{"compound": "Au2Cu2TiS4", "space_group": "I-42m", "method": "HISS", "volume per atom [A^3/atom]": 19.7}
{"compound": "YbPb(101) surface", "space_group": "P4/mmm", "system": "t_film = 11.0 Å", "method": "MS-PBEl", "DOS within ~0.2 eV of E_F [states/eV per atom]": 0.494}
{"compound": "CaLaN4", "space_group": "C2", "method": "DFT-r2SCAN", "C46 [GPa]": 6.4}
{"compound": "BaSiN2", "space_group": "Pnma", "method": "DFT-HSE06", "computed E_g (direct) [eV]": 3.03, "computed band gap including spin-orbit coupling [eV]": 3.01, "experimental value": "BaSiN2 (Cmce): optical gap = 4.1 eV (roughly, at an unstated temperature)"}